Calculated properties

At the DFT-HSE06 level, tetragonal Cu2 Ga1 In1 Te4 (space group I$\bar{4}$) (+2.25% biaxial strain in the (110) plane) shows a theoretical band gap E$_{g}$ of 0.95 eV. When Cu2 Ga1 In1 Te4 (alloy, I-42d) is measured, the band gap is 1.27 eV (film, optical absorption).
According to DFT-r2SCAN, Sr2GeN2 (space group P42/mbc) has a shortest Ge–N bond length of 1.86 Å and a shortest Sr–N bond length of 2.56 Å.
At the DFT-r2SCAN level, tetragonal Ge4 Ir1 Rh3 Y2 (space group P$\bar{4}$m2) shows a bare Drude plasma energy of 3.85 eV, a minimum unscreened plasma energy over polarizations of 3.41 eV, a lowest bulk plasmon energy of 15.16 eV, a solar absorptance α$_{s}$ (opaque) of 45 %, a luminous transmittance T$_{lum}$ for a 10 nm thin film of 30 % and a spectral width of the indefinite-permittivity range of 0.00 eV.
According to DFT-r2SCAN, tetragonal Ga1 In2 P2 Sb1 (space group I$\bar{4}$m2) (at 0.5 GPa) has a frequency of the lowest Γ-point optical mode (negative values denote imaginary frequencies) of 43.04 cm^-1, an orientation-averaged phonon thermal conductivity at 300 K of 12.14 W/(m K), a 300 K lattice thermal conductivity (LTC) transverse to the c axis of 14.21 W/(m K) and an average lattice thermal conductivity of the isotopically pure crystal at 300 K of 12.25 W/(m K).
According to r2SCAN+rVV10, Pt$_{2}$Ge (11$\bar{2}$1) grown on CaPdF$_{6}$ (01$\bar{1}$2) (remark: this method failed a lab check: work of separation) has a work of separation per unit area of 1.08 J/m².
At the r2SCAN+rVV10 with HSE06 band edges level, I41/amd YSi2(101) on P4/nmm BiOF(001) (remark: this method failed a lab check: a barrier's change between two metals on one substrate) shows a Schottky barrier Φ$_{n}$ of 0.525 eV and a Schottky barrier Φ$_{p}$ of 3.68 eV.
At the HSE06 with spin–orbit coupling level, mobile holes (h⁺) in tetragonal F4 Pb1 Pd1 (space group I4/mcm) shows a Seebeck coefficient α for a doping density of 1e+18/cm³ at 900 K of 712 uV/K, a Seebeck coefficient α for a doping density of 1e+19/cm³ at 900 K of 514 uV/K, a Seebeck coefficient α for a doping density of 1e+20/cm³ at 900 K of 319 uV/K and a Seebeck coefficient α for a doping density of 1e+21/cm³ at 900 K of 151 uV/K.
At the DFT-HSE06 level, rhombohedral Al2 As2 In3 P3 (space group R3m) (at 1.5 GPa) (remark: without LO-TO splitting) shows a highest Γ-point phonon frequency of 451 cm^-1.